orthorhombic GeSi11 (#25) | PET-OMAD-S (machine-learned potential) | frequency of the lowest Γ-point optical mode (negative values denote imaginary frequencies) 84.84 cm^-1 | mean linear thermal expansivity at 300 K 1.785 ppm/°C | macroscopic Grüneisen parameter at 300 K 0.277 | constant-pressure heat capacity (Cp) at 300 K 244.1 J/(mol K) | S(298.15 K) 258.4 J/(mol K)
tetragonal VPd2Cu (#123) | GGA-PBEsol | frequency of the lowest Γ-point optical mode (negative values denote imaginary frequencies) 109.9 cm^-1 | mean linear thermal expansivity at 300 K 10.75 ppm/°C | macroscopic Grüneisen parameter at 300 K 2.144 | constant-pressure heat capacity (Cp) at 300 K 98.44 J/(mol K) | S(298.15 K) 131.12 J/(mol K)
rhombohedral BAlN2 (#160) | GGA-PBEsol | frequency of the lowest Γ-point optical mode (negative values denote imaginary frequencies) 153.2 cm^-1 | mean linear thermal expansivity at 300 K 4.053 ppm/°C | linear thermal expansivity normal to the c-axis at 300 K 5.488 ppm/°C | linear expansion coefficient α_∥c at 300 K 1.184 ppm/°C | macroscopic Grüneisen parameter at 300 K 1.180 | constant-pressure heat capacity (Cp) at 300 K 51.80 J/(mol K)
cubic Nb3Ir (#223) | PET-OMAD-S (machine-learned potential) | frequency of the lowest Γ-point optical mode (negative values denote imaginary frequencies) 107.9 cm^-1 | mean linear thermal expansivity at 300 K 6.408 ppm/°C | macroscopic Grüneisen parameter at 300 K 1.666 | constant-pressure heat capacity (Cp) at 300 K 96.56 J/(mol K) | S(298.15 K) 143.04 J/(mol K)
orthorhombic HfLuB4 (#47) | PET-OMAD-S (machine-learned potential) | frequency of the lowest Γ-point optical mode (negative values denote imaginary frequencies) 142.8 cm^-1 | mean linear thermal expansivity at 300 K 10.30 ppm/°C | macroscopic Grüneisen parameter at 300 K 2.645 | constant-pressure heat capacity (Cp) at 300 K 105.96 J/(mol K) | S(298.15 K) 99.42 J/(mol K)
Ti3In (Pm-3n) | GGA-PBEsol | frequency of the lowest Γ-point optical mode (negative values denote imaginary frequencies) 101.0 cm^-1 | mean linear thermal expansivity at 300 K 10.15 ppm/°C | macroscopic Grüneisen parameter at 300 K 1.547 | constant-pressure heat capacity (Cp) at 300 K 98.56 J/(mol K) | S(298.15 K) 127.68 J/(mol K)
ScAlN2 (R3m) | GGA-PBEsol | frequency of the lowest Γ-point optical mode (negative values denote imaginary frequencies) 69.54 cm^-1 | mean linear thermal expansivity at 300 K 3.484 ppm/°C | linear thermal expansivity normal to the c-axis at 300 K 3.981 ppm/°C | linear expansion coefficient α_∥c at 300 K 2.491 ppm/°C | macroscopic Grüneisen parameter at 300 K 0.751 | constant-pressure heat capacity (Cp) at 300 K 69.08 J/(mol K)
cubic HfAuCuIn (#216) | GGA-PBEsol | frequency of the lowest Γ-point optical mode (negative values denote imaginary frequencies) 105.6 cm^-1 | mean linear thermal expansivity at 300 K 12.27 ppm/°C | macroscopic Grüneisen parameter at 300 K 2.251 | constant-pressure heat capacity (Cp) at 300 K 100.68 J/(mol K) | S(298.15 K) 178.72 J/(mol K)
tetragonal cadmium silicon diarsenide (CdSiAs2) (#115) | GGA-PBEsol | frequency of the lowest Γ-point optical mode (negative values denote imaginary frequencies) 43.94 cm^-1 | mean linear thermal expansivity at 300 K 5.114 ppm/°C | macroscopic Grüneisen parameter at 300 K 0.622 | constant-pressure heat capacity (Cp) at 300 K 92.56 J/(mol K) | S(298.15 K) 139.72 J/(mol K); vs experiment: CdSiAs2 (I-42d): standard entropy 150.8 J/(mol K)
cubic BaSrGe (#216) | GGA-PBEsol | frequency of the lowest Γ-point optical mode (negative values denote imaginary frequencies) 96.17 cm^-1 | mean linear thermal expansivity at 300 K 15.51 ppm/°C | macroscopic Grüneisen parameter at 300 K 1.104 | constant-pressure heat capacity (Cp) at 300 K 74.82 J/(mol K) | S(298.15 K) 146.58 J/(mol K)
loellingite iron diarsenide (FeAs2), external pressure of 2 GPa | GGA-PBEsol | frequency of the lowest Γ-point optical mode (negative values denote imaginary frequencies) 129.7 cm^-1 | mean linear thermal expansivity at 300 K 7.144 ppm/°C | macroscopic Grüneisen parameter at 300 K 1.406 | constant-pressure heat capacity (Cp) at 300 K 67.62 J/(mol K) | S(298.15 K) 74.91 J/(mol K); vs experiment: FeAs2 (Pnnm) at ambient pressure: heat capacity 17.8 cal/(mol K) (283 to 373 K), standard entropy 80.1 J/(mol K) (298.15 K, evaluated compilation)
trigonal Cu2TiP2 (#164) | PET-OMAD-S (machine-learned potential) | frequency of the lowest Γ-point optical mode (negative values denote imaginary frequencies) 115.1 cm^-1 | mean linear thermal expansivity at 300 K 13.93 ppm/°C | macroscopic Grüneisen parameter at 300 K 2.238 | constant-pressure heat capacity (Cp) at 300 K 115.35 J/(mol K) | S(298.15 K) 145.80 J/(mol K)
cubic Hf2MoPd (#225) | PET-OMAD-S (machine-learned potential) | frequency of the lowest Γ-point optical mode (negative values denote imaginary frequencies) 139.3 cm^-1 | mean linear thermal expansivity at 300 K 8.437 ppm/°C | macroscopic Grüneisen parameter at 300 K 1.776 | constant-pressure heat capacity (Cp) at 300 K 97.48 J/(mol K) | S(298.15 K) 150.56 J/(mol K)
cubic ordered Mg0.25Hg0.75S (#215) | GGA-PBEsol | frequency of the lowest Γ-point optical mode (negative values denote imaginary frequencies) 20.62 cm^-1 | mean linear thermal expansivity at 300 K 2.426 ppm/°C | macroscopic Grüneisen parameter at 300 K 0.279 | constant-pressure heat capacity (Cp) at 300 K 46.22 J/(mol K) | S(298.15 K) 78.60 J/(mol K)
tetragonal cadmium(II) oxide (CdO) (#136) | r²SCAN | frequency of the lowest Γ-point optical mode (negative values denote imaginary frequencies) 30.63 cm^-1 | macroscopic Grüneisen parameter at 300 K -0.069 | constant-pressure heat capacity (Cp) at 300 K 42.46 J/(mol K) | S(298.15 K) 58.48 J/(mol K); vs experiment: CdO (Fm-3m): heat capacity 44.7 J/(mol K) (298 K); CdO (rock-salt): standard entropy 54.8 J/(mol K) (298 K)
AgAlTe2 (P-4m2) | r²SCAN | frequency of the lowest Γ-point optical mode (negative values denote imaginary frequencies) 42.79 cm^-1 | mean linear thermal expansivity at 300 K 7.012 ppm/°C | macroscopic Grüneisen parameter at 300 K 0.787 | constant-pressure heat capacity (Cp) at 300 K 95.12 J/(mol K) | S(298.15 K) 167.20 J/(mol K)
tetragonal beryllium sulphide (BeS) (#136) | PET-OMAD-S (machine-learned potential) | frequency of the lowest Γ-point optical mode (negative values denote imaginary frequencies) 70.39 cm^-1 | mean linear thermal expansivity at 300 K 6.765 ppm/°C | macroscopic Grüneisen parameter at 300 K 0.830 | constant-pressure heat capacity (Cp) at 300 K 36.86 J/(mol K) | S(298.15 K) 32.14 J/(mol K); vs experiment: BeS (F-43m): heat capacity 34 J/(mol K) (298 K), standard entropy 34 J/(mol K) (298 K)
tetragonal CaYS2 (#123) | PET-OMAD-S (machine-learned potential) | frequency of the lowest Γ-point optical mode (negative values denote imaginary frequencies) 110.3 cm^-1 | mean linear thermal expansivity at 300 K 11.71 ppm/°C | linear thermal expansivity normal to the c-axis at 300 K 11.64 ppm/°C | linear expansion coefficient α_∥c at 300 K 11.87 ppm/°C | macroscopic Grüneisen parameter at 300 K 1.522 | constant-pressure heat capacity (Cp) at 300 K 93.00 J/(mol K)
Ba2ScSbO6 (Fm-3m) | PET-OMAD-S (machine-learned potential) | frequency of the lowest Γ-point optical mode (negative values denote imaginary frequencies) 105.7 cm^-1 | mean linear thermal expansivity at 300 K 9.268 ppm/°C | macroscopic Grüneisen parameter at 300 K 1.623 | constant-pressure heat capacity (Cp) at 300 K 208.0 J/(mol K) | S(298.15 K) 232.2 J/(mol K)
orthorhombic MgCdSeTe (#24) | r²SCAN | frequency of the lowest Γ-point optical mode (negative values denote imaginary frequencies) 47.46 cm^-1 | mean linear thermal expansivity at 300 K 4.995 ppm/°C | macroscopic Grüneisen parameter at 300 K 0.520 | constant-pressure heat capacity (Cp) at 300 K 95.12 J/(mol K) | S(298.15 K) 161.24 J/(mol K)
Nb3Rh (Pm-3n) | PET-OMAD-S (machine-learned potential) | frequency of the lowest Γ-point optical mode (negative values denote imaginary frequencies) 107.4 cm^-1 | mean linear thermal expansivity at 300 K 7.412 ppm/°C | macroscopic Grüneisen parameter at 300 K 1.702 | constant-pressure heat capacity (Cp) at 300 K 97.04 J/(mol K) | S(298.15 K) 145.76 J/(mol K)
orthorhombic InAl4As3Bi2 (#44) | PET-OMAD-S (machine-learned potential) | frequency of the lowest Γ-point optical mode (negative values denote imaginary frequencies) 37.30 cm^-1 | mean linear thermal expansivity at 300 K 1.862 ppm/°C | macroscopic Grüneisen parameter at 300 K 0.210 | constant-pressure heat capacity (Cp) at 300 K 230.2 J/(mol K) | S(298.15 K) 360.9 J/(mol K)
Cu3AsSe4 (P-43m) | PET-OMAD-S (machine-learned potential) | frequency of the lowest Γ-point optical mode (negative values denote imaginary frequencies) 55.53 cm^-1 | mean linear thermal expansivity at 300 K 8.840 ppm/°C | macroscopic Grüneisen parameter at 300 K 0.987 | constant-pressure heat capacity (Cp) at 300 K 192.16 J/(mol K) | S(298.15 K) 311.76 J/(mol K); vs experiment: Cu3AsSe4 (I-42m): standard entropy 325 J/(mol K) (298 K, EMF)
orthorhombic BAl2N3 (#36) | GGA-PBEsol | frequency of the lowest Γ-point optical mode (negative values denote imaginary frequencies) 267.5 cm^-1 | mean linear thermal expansivity at 300 K 2.683 ppm/°C | macroscopic Grüneisen parameter at 300 K 0.766 | constant-pressure heat capacity (Cp) at 300 K 81.30 J/(mol K) | S(298.15 K) 49.164 J/(mol K)